Computed values

Bi2WO6 (space group No. 29) by r²SCAN, for one domain at 0 K -> size of the longitudinal piezoelectric coefficient d along c 30.5 pC/N
double perovskite Ba2FeMoO6 (space group No. 225), -0.75% uniaxial deformation along [111] by PBEsol -> density of states within about 0.2 eV of the Fermi level 0.190 states/eV per atom, spin polarisation near the Fermi level -100 %, largest spin moment on one atom 3.691 μB, energy relative to the unstrained cell 0.592 meV/atom, uniaxial stress, positive in tension -1.786 GPa [observed: Ba2FeMoO6 (Fm-3m): ordered moment 4.1 μB (for Fe, give or take 0.1, at 10 K, by neutron diffraction, on a powder)]